DFT results

Calculations on NiAu4S3 in P-1 with r2SCAN+rVV10 yield a volume per atom of 18.5 Å3/atom.
With HSE06, we obtain for a complex of a substitutional tin dopant and a nitrogen interstitial (Sn_Si–N_i) in diamond cubic Si in Fd-3m an association energy (isolated defects minus complex) for Sn_Si^{×} + N_i^{•} -> (Sn_Si–N_i)^{•} of 0.52 eV, an association energy (isolated defects minus complex) for Sn_Si^{×} + N_i^{×} -> (Sn_Si–N_i)^{×} of 0.40 eV and an association energy (isolated defects minus complex) for Sn_Si^{×} + N_i′ -> (Sn_Si–N_i)′ of 0.21 eV.
Calculations on Zr16Ge16Sb5As2Te9 in P2 with r²SCAN yield a density ρ of 7.36 g cm⁻³, an energy above the convex hull of competing phases of 26 meV/atom, a cohesion energy of 4.79 eV/atom and a density of states at the Fermi energy of 0.23 per eV per atom.
Calculations on I4/mmm In(110) on Pm-3m ThTe(111), fit 3 with r2SCAN+rVV10 yield an ideal work of separation (W_sep) of 1.98 J/m^2, a shortest nearest-neighbour distance across the interface of 3.23 Å and a junction contact potential of 1.32 eV.
With r2SCAN with HSE06 band edges, we obtain for an indium-on-copper antisite (InCu) in Cu2InBSe4 in I-4 (crystallographic site 2c, frac. coords. [0, 0.5, 0.25]) a FWHM at room temperature of the luminescence from hole capture by a centre of charge +1 of 0.30 eV.
With r2SCAN with HSE06 band edges, we obtain for B on As's site in quartz-type BAsO4 in P3121 (remark: further charges may be stable) a zero-phonon transition energy for electron capture by the q = -1 defect of 2.74 eV, an E_rel (e⁻ capture at q = -1) of 1.25 eV, a mean phonon energy ħω for electron capture at q = -1 of 113 meV, a S (Huang–Rhys, lower bound) for e⁻ capture at q = -1 of 11.0, a classical barrier for nonradiative electron capture in the -1 charge state of 0.45 eV and a luminescence band maximum for radiative capture of an electron by the defect with charge -1 of 1.50 eV.
Calculations on a slab model of the (110) surface of Mg4ZnGa (ca. 12 Å thick) with PBEsol (remark: doubtful) yield a mean density of states in a window of roughly ±0.2 eV centred on E_F of 0.492 states/eV per atom.
With r2SCAN+rVV10, we obtain for Hg2Cd2ZnTe5 in I-4m2 a heat of formation of -0.37 eV/atom.
In experiments on Na2HPO3·5H2O (Pmn21), the refractive index is 1.443 (at 589 nm, 298 K). Calculations on Na2HPO3·5H2O in Pmn2_1 with r2SCAN+rVV10 shifted to the HSE06 gap yield a refractive index along the a axis at 589 nm of 1.46, an index of refraction along b at a wavelength of 589 nm of 1.48 and a c-axis refractive index at 589 nm of 1.47.
With r²SCAN, we obtain for NiAu2Zn in P4mm an interband part of Im ε(ω) at a photon energy of 3 eV of 8.7 and an interband part of Im ε(ω) at a photon energy of 5 eV of 6.7.
With r2SCAN+rVV10 shifted to the HSE06 gap, we obtain for KNaNpBr6 in P-31c a long-wavelength refractive index of 1.76, an ion-clamped dielectric constant of 3.09, a refractive index at a wavelength of 589 nm of 1.80, a birefringence Δn at long wavelengths of 0.004, a Δn(589 nm) of 0.004 and an Abbe number of 22.
Calculations on TlSc(SeO4)2 in C2/m with r²SCAN yield a NN Se–O separation of 1.62 Å, a NN Sc–O separation of 2.06 Å and a NN Tl–O separation of 2.95 Å.
In the lab, SiO2 (C2/c) shows a bulk modulus of 94 GPa (polycrystal). With r²SCAN, we obtain for coesite (SiO2) in C2/c a bulk modulus K of 105 GPa.
Calculations on V3Mo2Cr in Cmmm with r²SCAN yield a V 3d orbital occupancy per atom of 3.9, a barycentre of the filled part of the V 3d band referenced to the Fermi energy of -1.49 eV, a Mo 4d orbital occupancy per atom of 5.3, a barycentre of the filled part of the Mo 4d band referenced to the Fermi energy of -2.44 eV, a Cr 3d orbital occupancy per atom of 5.1 and a barycentre of the filled part of the Cr 3d band referenced to the Fermi energy of -1.75 eV.
With r²SCAN, we obtain for Bi3FeO7 in Imma a volume per atom of 13.8 Å3/atom.
With r2SCAN+rVV10, we obtain for Ba3V2O8 (01-12) [R-3m] on top of Rb2O (110) [Fm-3m], fit 2 an ideal work of separation (W_sep) of 0.920 J/m^2, a shortest nearest-neighbour distance across the interface of 2.30 Å and an interfacial dipole of 0.349 eV.
With r²SCAN, we obtain for BaRh2As2 in C2/c an interband part of Im ε(ω) at a photon energy of 0.5 eV of 34, an interband part of Im ε(ω) at a photon energy of 0.75 eV of 30, an interband part of Im ε(ω) at a photon energy of 1 eV of 29, an interband part of Im ε(ω) at a photon energy of 1.25 eV of 27, an interband part of Im ε(ω) at a photon energy of 1.5 eV of 19 and an interband part of Im ε(ω) at a photon energy of 2 eV of 13.
Calculations on LiMgGaF6 in P42nm with r²SCAN yield a hole eff. mass (ab plane) of 3.3 mₑ and a hole effective mass along c of 4.2 mₑ.
Calculations on GeVTe3 in R-3 with HSE06 yield a maximum site-projected spin moment of 2.122 μ_B.
With r²SCAN, we obtain for Sc8CuSe3 in Pm a calculated band-gap energy of 0.00 eV.
Calculations on GaSnO2 in Pna2_1 with r2SCAN+rVV10 yield a heat of formation of -1.45 eV/atom.
With G0W0 from r2SCAN, we obtain for Mo2I in P-3m1 a G0W0 electron lifetime at 2 eV of 4.0 fs, an electron IMFP at 2 eV (G0W0) of 1.9 nm, an electron IMFP at 5 eV (G0W0) of 1.1 nm, a quasihole lifetime at 2 eV from one-shot GW of 5.2 fs and a hole λ_inel (2 eV, G₀W₀) of 1.8 nm.
With r2SCAN with HSE06 band edges, we obtain for nitrogen on the oxygen site (NO) in orthorhombic perovskite PbZrO3 in Pbam (Wyckoff position 4f (0, 0.5, 0.27), growth conditions most favorable for the defect) a formation energy at the VBM for charge state +3 of 0.44 eV, a formation energy at the VBM for charge state +2 of 1.32 eV, a formation energy at the VBM for charge state 0 of 3.76 eV and a formation energy at the VBM for charge state -1 of 4.71 eV.
Calculations on Sb2O2(Se2O5)(SeO3)2 in Pc with r²SCAN yield a G-modulus of 27.3 GPa, an elastic modulus (E) of 68.6 GPa, a Poisson ratio of 0.26, a density ρ of 4.77 g cm⁻³, an inverse volume compressibility of 41.5 GPa and a universal anisotropy factor A_U of 3.9.